First-principles data

When InGeSe (space group R-3m) is calculated with G0W0 with spin-orbit coupling, the computed band gap is 0.96 eV.
Measurements on GaF3 (R-3c) find a volume of 11.77 Å³/atom (293 K, diffraction). When rhombohedral GaF₃ is calculated with PET-OMAD-S (machine-learned potential), the volume is 11.8 Å³/atom.
When YAu (space group Pm-3m) (on the lattice of YCu) is calculated with AM05, the density of states within about 0.2 eV of the Fermi level is 0.620 states/eV per atom and the mean Fermi velocity is 6.371 10⁵ m/s.
When a 2D slab of hexagonal GaTe (space group P6₃/mmc, hexagonal) (3 ML) is calculated with LDA, the cleavage energy is 0.15 J/m2.
When rhombohedral barium calcium gold telluride Ba₃Ca₂Au₂Te₂ (space group R3̄m, rhombohedral) is calculated with r2SCAN+rVV10, for the best-conducting or the mean polarisation, the energy of the lowest plasmon for the best-conducting or the mean polarisation is 2.23 eV.
We ran r2SCAN+rVV10 on tetragonal barium aluminum telluride BaAl₂Te₄ (space group I422, tetragonal) and found that its hole mass in the heaviest direction is 1.01 mₑ, its density-of-states mass of the holes is 1.02 mₑ, its holes' distance to the next band at their edge is 0.11 eV and its holes' least distance to the next band, among the states near their edge is 0.00 eV.
When C15 PuNi₂ is calculated with PBE, the formation energy is -0.28 eV/atom.
When K2SiO3 (phase not stated) is measured, the refractive index is 1.528 (at 589 nm, greatest principal value, 298 K). We ran r2SCAN, of the electrons alone, at long wavelengths on orthorhombic K₂SiO₃ (space group Cmcm, orthorhombic) and found that its refractive index is 1.542 and its birefringence is 0.021.